First-principles data

| formula | space group | system | functional | remark | result | measured |
|---|---|---|---|---|---|---|
| GeAsS | Pnna, no. 52 | - | r2SCAN and r2SCAN+rVV10 | - | electronic permittivity 7.81; ionic permittivity 2.35; refractive index 2.79; birefringence 0.387; reflectance below the gap 0.224; electronic polarisability 12.0 Å³ per formula unit | - |
| MnGe2O5 | P-1, no. 2 | on the lattice of HgGe2O5 | HSE06 hybrid DFT | - | largest spin moment on one atom 4.611 μB | - |
| RuWV6 | Amm2, no. 38 | - | r2SCAN meta-GGA | - | magnetisation 0.065 T; spin polarisation at Fermi level -16 % | - |
| X2-Y2SiO5 | C2/c | Si vacancy | r2SCAN with HSE06 band edges | - | unpaired electrons (charge +3) 1; unpaired electrons (charge +2) 0.00; unpaired electrons (charge +1) 1; unpaired electrons (charge 0) 2; unpaired electrons (charge -1) 1; unpaired electrons (charge -2) 0.00 | - |
| YTlOSe | P4/nmm, no. 129 | - | r2SCAN+rVV10 shifted to the HSE06 gap | - | refractive index at long wavelengths 2.96; electronic permittivity 8.78; refractive index at 589 nm 3.60; birefringence at long wavelengths 0.185; birefringence at 589 nm 0.504; onset of direct absorption at 1 per μm 1.89 eV | - |
| CdYIO6 | P-31c, no. 163 | - | r2SCAN meta-GGA | - | energy above hull 55 meV/atom; cohesive energy 4.15 eV/atom; density 5.81 g/cm³; formation energy with spin-orbit coupling -1.524 eV/atom | - |
| TiCuPSe5 | P-1, no. 2 | vacant Ti site (VTi), site 2i at 0.23 0.5 0.5 | r2SCAN+rVV10 with HSE06 band edges | further charges may be stable | zero phonon line (electron capture at charge -1) 0.54 eV; relaxation energy (electron capture at charge -1) 0.16 eV; mean phonon energy (electron capture at charge -1) 32 meV; lower bound on the Huang Rhys factor (electron capture at charge -1) 5.1; classical barrier to nonradiative capture (electron capture at charge -1) 0.22 eV; emission peak if radiative (electron capture at charge -1) 0.38 eV | - |
| MgP4 (magnesium tetraphosphide) | P2_1/c, no. 14 | - | PET-MAD-S 1.6+D3(BJ) (machine-learned potential) | - | volume 19 Å³/atom | volume 19.46 Å³/atom (diffraction) |
| LiMgBO3 | P-1 | - | DFT (PBEsol) | - | hole mass (harmonic mean over directions) 2.369 m_e; shear modulus (Hill average) 48.48 GPa; Young's modulus (Hill average) 124.2 GPa; Poisson's ratio (Hill average) 0.281; longitudinal speed of sound in a polycrystal 7.801 km/s | - |
| MnCoO4 | Pmc2_1, no. 26 | at 600 K | r2SCAN+U+rVV10 | - | median speed (heat carriers along the worst direction) 1.8 km/s; median lifetime (heat carriers along the worst direction) 18 ps | - |
| AgCu4P3O12 | C2/c, no. 15 | - | r2SCAN meta-GGA | - | formation energy -1.6 eV/atom | - |
| inverse spinel NiFe2O4 | Imma | gap: HSE06, wavelength: 589, thickness: 50 | r2SCAN+U with independent particles and HSE06's gap, at 589 nm | - | refractive index at 589 nm, if that lies below the direct gap 2.39; birefringence at 589 nm, if that lies below the direct gap 0.095 | - |
| IrBr3 (iridium tribromide) | C2/m, no. 12 | - | r2SCAN with spin–orbit coupling | - | undoped carriers of each sign (900 K) 2.8e+16 per cm³ | - |
| PdPb4S4 | R3m, no. 160 | - | rev-vdW-DF2 | - | volume 26 Å³/atom | - |
| PbGe2Si5 | Pmm2, no. 25 | at 8 GPa | r2SCAN+rVV10 | doubtful | refractive index at 589 nm 4.490; extinction coefficient at 589 nm 0.354 | - |
| cubic BaF2 | Fm-3m | (111) surface, ending in F over Ba, from the bulk band edges | HSE06 hybrid DFT | - | surface electron affinity 0.2 eV | - |
| Sc3NiCu2Zn3 | P-62m | - | r2SCAN meta-GGA | metallic, and in good metals electrons carry most of the heat | bulk over shear modulus 3.22; longitudinal sound speed 4.93 km/s; transverse sound speed 2.31 km/s; mean sound speed 2.60 km/s; Debye temperature 308 K; minimum lattice thermal conductivity 0.84 W/(m K) | - |
| Mn2ZrCSi | Cmcm | spins alternating (100) planes | r2SCAN meta-GGA | - | volume 13 Å³/atom | - |
| Ti2Pt2SnSi | Pm | Pt vacancy, site 1a at 0.5 0 0.75, in the growth that favours it most | r2SCAN with HSE06 band edges | further charges may be stable | formation energy with Fermi level at valence band top (charge +2) 2.15 eV; formation energy with Fermi level at valence band top (charge +1) 1.89 eV; formation energy with Fermi level at valence band top (charge 0) 1.77 eV | - |
| Ba5SeS4 | Immm | - | r2SCAN+rVV10 | - | rms displacement at 298 K (S, a) 0.103 Å; rms displacement at 298 K (S, b) 0.107 Å; rms displacement at 298 K (S, c) 0.105 Å | - |
| Al7Ni2Nb2Ta | Cm, no. 8 | - | LDA+SOC | - | density of states within about 0.4 eV of the Fermi level 0.616 states/eV per atom | - |
| InOBr on TiNBr | - | - | r2SCAN+rVV10 with HSE06 band edges | this method failed a lab check: barrier for holes | hole barrier from the lower sheet into the upper 1.02 eV | - |
| TiRu2Si | P4/mmm, no. 123 | - | r2SCAN meta-GGA | - | absorption of a small sphere in water (400 to 700 nm) 6.2 μm²/μm³; absorption of a small sphere in water (700 to 1350 nm) 1.9 μm²/μm³ | - |
| scheelite-type YVO4 | I41/a | at 300 K | r2SCAN meta-GGA | - | cubic forces at classical thermal displacements percent of harmonic 14; four phonon percent of heat carrying phonons scattering 3; tunnelling percent of conductivity 6 | - |
| CsCl-type TlLa | - | - | r2SCAN meta-GGA | - | electrons per atom (filled shells, Tl 6p) 1.9; band centre from the Fermi level (filled shells, Tl 6p) -1.39 eV | - |
| rhombohedral elemental antimony | - | -1.5% biaxial strain in the (10-10) plane | PET-OMAD-S (machine-learned potential) | - | energy relative to the unstrained cell 2.882 meV/atom; mean in-plane stress, positive in tension -1.053 GPa | - |
| Al2Zn3Se6 | R3, no. 146 | - | r2SCAN meta-GGA | - | shear modulus 26.0 GPa; Young's modulus 65.6 GPa; Poisson ratio 0.26; density 4.56 g/cm³; hydrostatic bulk modulus 46.0 GPa; universal anisotropy index 0.20 | - |
| PdAsP | P2_13, no. 198 | - | r2SCAN meta-GGA | - | magnetic moment 0.0 μB/atom | - |
| GeTiO4 | Cc | +2% biaxial strain in the (100) plane, other dimensions held | DFT (PBEsol) | - | lowest optical phonon at the zone centre (negative if imaginary) 19.03 cm⁻¹ | - |
| Cu2Pt9Ni | P4/mmm, no. 123 | - | r2SCAN meta-GGA | - | electrons per atom (filled shells, Ni 3d) 8.7; band centre from the Fermi level (filled shells, Ni 3d) -2.02 eV; electrons per atom (filled shells, Pt 5d) 9.0; band centre from the Fermi level (filled shells, Pt 5d) -3.50 eV; electrons per atom (filled shells, Cu 3d) 9.7; band centre from the Fermi level (filled shells, Cu 3d) -2.28 eV | - |
| Os2U | Fd-3m, no. 227 | - | r2SCAN meta-GGA | - | plasma frequency 2.68 eV; rms Fermi velocity 2.02 ×10⁵ m/s; resistivity times mean free path 15.6 ×10⁻¹⁶ Ω m²; spin polarisation of current 5 % | - |
| InPrBa3S6 | R-3c, no. 167 | - | r2SCAN+rVV10 shifted to the HSE06 gap | 4f levels left out | onset of direct absorption at 1 per μm 3.47 eV; calculated onset above band gap 0.14 eV; onset of direct absorption at 10 per μm 3.68 eV; direct absorption at 589 nm 0.00 per μm; efficiency of an ideal solar cell 0.5 μm thick by direct absorption 1.4 % | - |